Computed values

At the r2SCAN level, the iridium aluminum silicide IrAlSi (P21/m) shows a calculated density of 8.12 g/cm3, a cohesive energy E_c of 5.73 eV atom⁻¹ and a D(E_F) of 0.05 per eV per atom.
According to HSE03, a (010)-oriented surface of hafnium palladium silicide HfPdSi (Pnma) (film 9.7 angstroms in thickness) (remark: doubtful: the step to a band edge, which was taken from another method's bands, may not hold here) has a theoretical bandgap energy of 0.00 eV.
At the PBEsol level, the tungsten germanide WGe (P-6m2) shows a basal-plane resistivity scaling figure of merit (ρ_0λ) of 28.19 10⁻¹⁶ Ω m² and a ρλ figure of merit for c-axis transport of 14.39 10⁻¹⁶ Ω m².
As measured, GaP (P63mc) has a band gap of 2.19 eV (nanostructure, film, 10 K, photoluminescence excitation). At the HSE06@PBE level, wurtzite gallium phosphide shows a theoretical bandgap energy of 2.16 eV.